Simulation summary

Formula	Space group	Theory	Result	measured
CuHg2AlS4	I-4	HSE	calculated lowest direct bandgap 1.34 eV; calculated band gap including spin-orbit coupling 1.32 eV; calculated min. direct gap (incl. SOC) 1.32 eV	-
orthorhombic Sr3Al2As4	Pnnm	r²SCAN+rVV10	calculated lowest direct bandgap 1.00 eV	-
rhombohedral Ag2PtBr6	R-3	HSE	calculated lowest direct bandgap 2.17 eV; calculated band gap including spin-orbit coupling 2.04 eV; calculated min. direct gap (incl. SOC) 2.18 eV	-
monoclinic Li4HgP2	Cc	HSE	calculated lowest direct bandgap 1.63 eV	-
trigonal Sr7Mg4Cd13As16	P3m1	r²SCAN+rVV10	calculated lowest direct bandgap 0.78 eV	-
Hf2Ni2InSb	I-42d	HSE	calculated lowest direct bandgap 0.45 eV; calculated band gap including spin-orbit coupling 0.38 eV; calculated min. direct gap (incl. SOC) 0.38 eV	-
trigonal KLi2Ba4Ru2H15	P-3m1	r²SCAN	calculated lowest direct bandgap 1.93 eV	-
monoclinic K2MnU2S6	C2/m	HSE	calculated lowest direct bandgap 2.13 eV	-
monoclinic CsMnGa2(PO4)3·2H2O	C2/c	HSE	calculated lowest direct bandgap 4.93 eV	-
tetragonal Cs2CdI2Cl2	I4/mmm	HSE	calculated lowest direct bandgap 3.41 eV; calculated band gap including spin-orbit coupling 3.09 eV; calculated min. direct gap (incl. SOC) 3.09 eV	-
trigonal K3NaCo2Cl8	P-3m1	HSE	calculated lowest direct bandgap 4.61 eV	-
tetragonal Ba2Ca2Sb2O	I4/mmm	HSE	calculated lowest direct bandgap 0.95 eV; calculated band gap including spin-orbit coupling 0.72 eV; calculated min. direct gap (incl. SOC) 0.72 eV	-
Na4MnCl6F	I-4m2	HSE	calculated lowest direct bandgap 1.63 eV	-
rhombohedral iron orthosilicate	R-3	r²SCAN+U	calculated lowest direct bandgap 2.70 eV	-
triclinic NaMg5CdInO8	P-1	HSE	calculated lowest direct bandgap 3.51 eV	-
spinel CoCr2O4	Fd-3m	r²SCAN0	calculated lowest direct bandgap 5.33 eV	band gap 2.5 eV (single crystal, 10 K, optical conductivity onset from reflectivity)